MnAgZn2 [P4/mmm] / r2SCAN meta-GGA / interband ε2 (0.5 eV) 85 / interband ε2 (0.75 eV) 48 / interband ε2 (1 eV) 50 / interband ε2 (1.25 eV) 32 / interband ε2 (1.5 eV) 16 / interband ε2 (2 eV) 10
erbium orthoborate [C2/c, No. 15], for T = 600 K / r2SCAN meta-GGA / cubic forces at classical thermal displacements percent of harmonic 16 / four phonon percent of heat carrying phonons scattering 11 / tunnelling percent of conductivity 21
Sr3Ga4O9 [P-1, No. 2], for T = 600 K / r2SCAN meta-GGA / median free path (heat carriers) 11 nm / median speed (heat carriers) 2.6 km/s / median lifetime (heat carriers) 3.8 ps
CsRbAuAs [Ama2] / r2SCAN+rVV10 shifted to the HSE06 gap / refractive index at 589 nm (along a) 3.59 / refractive index at 589 nm (along b) 3.52 / refractive index at 589 nm (along c) 2.57
YbBi2O4Cl [P4/mmm, No. 123] / r2SCAN and HSE06 / static dielectric constant 22
BaMgAs2 [P-6m2, No. 187] / SevenNet-0 (machine-learned potential) / shear modulus (Hill average) 12.31 GPa / Young's modulus (Hill average) 33.46 GPa / elastic constant C11 58.29 GPa / elastic constant C12 29.21 GPa / elastic constant C13 28.02 GPa / elastic constant C33 68.19 GPa
La2OSBr2 [Pmc2_1, No. 26] / r2SCAN+rVV10 / nearest neighbours (La–O) 2.40 Å / nearest neighbours (La–S) 2.84 Å / nearest neighbours (La–Br) 2.95 Å
C13H12O5 [P21] / r2SCAN+rVV10 shifted to the HSE06 gap / refractive index at long wavelengths 1.71 / electronic permittivity 2.92 / refractive index at 589 nm 1.75 / birefringence at long wavelengths 0.170 / birefringence at 589 nm 0.201 / Abbe number 25
lithium hexafluorostannate [P-31m, No. 162] / r2SCAN+rVV10 / bulk modulus 71 GPa
SrHOBr [P63mc] / r2SCAN meta-GGA / lowest optical phonon at the zone centre (negative if imaginary) 38.44 cm⁻¹ / mean electronic relative permittivity 2.860 / long-wavelength refractive index (mean over directions) 1.691 / birefringence (extraordinary less ordinary index) -0.005
SrTe3O8 [P4_2/m, No. 84] / DD-r2SCANH with spin-orbit coupling / theoretical band gap 4.5 eV
Rb2HfCl6 [R-3], (0001) surface, 11.6 Å film / HSE06 hybrid DFT / theoretical smallest direct gap 5.559 eV
MgAg2Au [F-43m, No. 216] / r2SCAN meta-GGA / permittivity at 633 nm (ε1) -17 / permittivity at 633 nm (ε2) 2.9
GaAsO3 [Cm, No. 8] / r2SCAN shifted to the HSE06 gap / refractive index at 589 nm (at 30° from a) 1.93 / refractive index at 589 nm (at 34° from c) 1.97 / refractive index at 589 nm (along b) 1.97
AgBiF4 [P4/mmm, No. 123] / GGA-PBEsol / formation energy -1.9 eV/atom
LaYO2I2 [P4mm] / r2SCAN shifted to the HSE06 gap+SOC / refractive index at 589 nm (across c) 2.19 / refractive index at 589 nm (along c) 2.09
Ge20Si22Te58 glass / r2SCAN+rVV10 (remark: a learned potential made the glass) / density 4.730 g/cm³ / Young's modulus 22.007 GPa / mean coordination 2.833 / mean bond length 2.582 Å / formation energy 0.040 eV/atom
TiCrSi2 [Pnma, No. 62] / r2SCAN meta-GGA / volume 13 Å³/atom
magnesium dititanate [Cmcm, No. 63], for T = 300 K / r2SCAN meta-GGA / lattice thermal conductivity within one 100 nm grain (a) 4.6 W/(m K) / lattice thermal conductivity within one 100 nm grain (b) 2.8 W/(m K) / lattice thermal conductivity within one 100 nm grain (c) 3.3 W/(m K)
Ti4CN2O [P2/m, No. 10] / MACE-MPA-0 (machine-learned potential) / lowest optical phonon at the zone centre (negative if imaginary) 169.8 cm⁻¹
Ag2GeO2F2 [C2/m, No. 12] / r2SCAN meta-GGA (remark: has imaginary modes) / most imaginary phonon frequency -51 cm-1 / highest phonon frequency 654 cm-1
α-triphosphorus pentanitride [C2/c, No. 15] / r2SCAN meta-GGA / highest mode slope 11.4 cm-1/GPa / highest mode Gruneisen parameter 1.22 / bulk modulus 150 GPa; vs lab value: P3N5 (Imm2): bulk modulus 116 GPa (powder, synchrotron XRD in a diamond anvil cell to 32.6 GPa)
K2ZnSi2O6 [C222_1, No. 20] / r2SCAN meta-GGA (remark: signs depend on the cell's orientation) / Pockels coefficient (r63) 0.80 pm/V / Pockels coefficient (r41) 0.25 pm/V / Pockels coefficient (r52) 0.04 pm/V
Y2MgMoO6 [Pmmn] / r2SCAN+U / largest atomic moment 0.98 μB / magnetisation 0.00 T / lead of parallel spins over the best other order -57 meV per magnetic atom
GaSbS3 [Pnma, No. 62], n-type conduction / HSE06+SOC / highest power factor over relaxation time (300 K) 3.2 ×10¹⁰ W/(m K² s) / highest power factor over relaxation time (600 K) 9.3 ×10¹⁰ W/(m K² s) / highest power factor over relaxation time (900 K) 19 ×10¹⁰ W/(m K² s)
AuO [C2/c, No. 15] / r2SCAN meta-GGA / elastic constant (C46) -6.2 GPa
MnRuAl12 [Amm2] / r2SCAN meta-GGA / bulk modulus 108 GPa
YCuSe2 [P2/m, No. 10], Fe-for-Cu substitution (Fe(Cu)) / r2SCAN with HSE06 band edges / transition level above valence band (+2/+1) 0.10 eV / transition level below conduction band (+2/+1) 1.51 eV / transition level above valence band (+1/0) 0.90 eV / transition level below conduction band (+1/0) 0.71 eV
Pb3SSe2 [P2_1/m, No. 11], neutral Se-site vacancy (V(Se)) (site 1 of 2), 24-atom host supercell, chemical potentials taken from the elemental phases / DFT-LDA / formation energy 2.4 eV
BiThNSe2 [P4/nmm, No. 129] / r2SCAN+rVV10 / mean Bader charge (Bi) 1.11 e / mean Bader charge (Th) 2.42 e / mean Bader charge (N) -1.70 e / mean Bader charge (Se) -0.92 e
TiPtS4 [P-3m1, No. 164], Rh-for-Pt substitution (Rh(Pt)), 1-in-6 replacement / MACE-MPA-0+D3(BJ) (machine-learned potential) / substitution energy -0.2 eV
CsH2PO3Se [Cm, No. 8] / r2SCAN meta-GGA / energy above hull 8 meV/atom / cohesive energy 4.05 eV/atom / density 3.43 g/cm³